GeWO5 [Pmc21, no. 26] by r2SCAN -> mean atomic volume 13.5 Å^3/atom
BaLi2S2 [I4/mmm, no. 139] by PBEsol+D3(BJ) -> mean atomic volume 19.0 Å^3/atom
Ag14Sb12O37 [R3, no. 146] by r2SCAN -> mean atomic volume 13.4 Å^3/atom
BiIn5Au2Ni2 [P3m1, no. 156] by SevenNet-l3i5 (machine-learned potential) (remark: doubtful: it relaxed to a cell whose proportions differ from the given one's by over 8%) -> mean atomic volume 21.9 Å^3/atom
CoFeC2N6H12S4 [P1, no. 1] by r2SCAN+rVV10 -> mean atomic volume 11.7 Å^3/atom
ordered HgSe0.75Te0.25 [Cm, no. 8] by r2SCAN -> mean atomic volume 31.0 Å^3/atom
GaInSc2N4 [P2/m, no. 10] by HSE06 -> mean atomic volume 11.2 Å^3/atom
CdHg2In3Sb3O3 [Cm] by r2SCAN+rVV10 -> mean atomic volume 29.3 Å^3/atom
SrHfO3 [C2/m] by SevenNet-0 (machine-learned potential) -> mean atomic volume 15.4 Å^3/atom
AgNiF3 [R-3] by r2SCAN+U -> mean atomic volume 13.5 Å^3/atom
NpYLi2S4 [P2/m, no. 10] by r2SCAN -> mean atomic volume 21.1 Å^3/atom
NbOF2 [P4/mmm, no. 123] by PBEsol -> mean atomic volume 15.6 Å^3/atom
BaInTeO6 [P312] by r2SCAN -> mean atomic volume 16.3 Å^3/atom
Na2CaHfSe4 [P2/m] by r2SCAN -> mean atomic volume 24.4 Å^3/atom
NiMn2O8 [P-3, no. 147], ↑↑ spin arrangement by LDA+U (remark: doubtful: the cell isn't fully relaxed) -> mean atomic volume 12.1 Å^3/atom
TaGa2SbO8 [Cmmm, no. 65], 9 GPa by MACE-MPA-0 (machine-learned potential) -> mean atomic volume 10.7 Å^3/atom
IrSr3KO6 [R-3c, no. 167] by r2SCAN -> mean atomic volume 14.8 Å^3/atom
RbK4AgAs2 [R-3m] by MACE-MPA-0 (machine-learned potential) -> mean atomic volume 33.6 Å^3/atom
ZnBeSeTe [Ima2, no. 46] by PBEsol -> mean atomic volume 22.2 Å^3/atom
CrCaF6 [R-3, no. 148] by r2SCAN+U -> mean atomic volume 14.3 Å^3/atom; vs experimental value: volume 14.54 Å³/atom (diffraction)
Ca3Ba2Ge [R-3m, no. 166] by r2SCAN -> mean atomic volume 40.4 Å^3/atom
B2 RuV [Pm-3m, no. 221], uniaxial strain ∥ [111]: +1.5% by LDA -> mean atomic volume 12.9 Å^3/atom; vs experimental value: unstrained RuV (Pm-3m): volume 13.50 Å³/atom (diffraction)
Ga-1212 GaCu2EuSr2O7 by r2SCAN -> mean atomic volume 13.1 Å^3/atom
Cu3V [Fm-3m, no. 225] by PBEsol -> mean atomic volume 11.8 Å^3/atom